Simulation summary

We ran PET-OMat-S (machine-learned potential) on YAlN2 [P3m1, trigonal] (+1.5% axial strain in the [1-100] direction) and found that its mean atomic volume is 14.6 Å³/atom. We ran vdW-DF2 on L12 trinickel silicide and found that its mean atomic volume is 11.6 Å³/atom. We ran r²SCANh on A15 Nb3Ir and found that its mean atomic volume is 17.0 Å³/atom. In experiments on it, the volume is 16.89 Å³/atom (diffraction). When IrPtSi [F-43m, cubic] is calculated with HSE06, the mean atomic volume is 14.8 Å³/atom. When Ga2STe2 [Imm2] (at 6 GPa) is calculated with PBEsol, the mean atomic volume is 24.1 Å³/atom. When ScZn2SbSO5 [P1, triclinic] is calculated with r²SCAN+rVV10, the mean atomic volume is 12.3 Å³/atom. When LuFe2O4 [R-3m, rhombohedral] is calculated with PBEsol, the mean atomic volume is 11.8 Å³/atom. When LuFe2O4 (R-3m) is measured, the volume is 12.34 Å³/atom (diffraction). When ScNiGa5 [P4/mmm] is calculated with r2SCAN, the mean atomic volume is 15.9 Å³/atom. We ran r2SCAN on MnPdCu4 [C2/m, monoclinic] and found that its mean atomic volume is 12.6 Å³/atom. We ran r²SCAN+rVV10 on In3Se4 [P-3m1, trigonal] and found that its mean atomic volume is 28.9 Å³/atom. When AlVO3 [Pnma] is calculated with r²SCAN+U, the mean atomic volume is 8.9 Å³/atom. We ran r²SCAN+rVV10 on BaGa2GeSe6 [P1] and found that its mean atomic volume is 26.5 Å³/atom. We ran r²SCAN+rVV10 on Ce4RuAt5 [C2/m] and found that its mean atomic volume is 38.9 Å³/atom. We ran r2SCAN on MgAgAu [Cmcm, orthorhombic] and found that its mean atomic volume is 17.3 Å³/atom. We ran HSE06+D3 on rock-salt mercury polonide and found that its mean atomic volume is 28.4 Å³/atom. Experimentally, it has a volume of 30.52 Å³/atom (diffraction). We ran HSE06 on ZnCd4S2Se3 [R3m, rhombohedral] (-2% equibiaxial strain in (0001)) and found that its mean atomic volume is 25.8 Å³/atom. We ran r2SCAN on KNaMnH9 [Pnma, orthorhombic] and found that its mean atomic volume is 9.3 Å³/atom. We ran PBEsol on W2MoSiC4 [P3m1, trigonal] and found that its mean atomic volume is 12.0 Å³/atom. When In3Al4P4As3 [R3m, rhombohedral] (1 GPa) is calculated with PBEsol, the mean atomic volume is 23.2 Å³/atom. When Sr3AgHBrF3 [Pmmn] is calculated with r2SCAN, the mean atomic volume is 20.1 Å³/atom. When C14H24Si2 [C2/m, monoclinic] is calculated with PET-OMAD-S+D3(BJ) (machine-learned potential), the mean atomic volume is 9.1 Å³/atom. Measurements on it find a volume of 10.27 Å³/atom (173 K, diffraction). When TaW2NbP4 [P-6m2, hexagonal] is calculated with r²SCAN+SOC, the mean atomic volume is 15.1 Å³/atom. When Sr8MgZn2 [C2/m, monoclinic] is calculated with r2SCAN, the mean atomic volume is 43.4 Å³/atom. We ran BEEF-vdW on Sn4PbGeSi2 [Cm, monoclinic] and found that its mean atomic volume is 31.7 Å³/atom.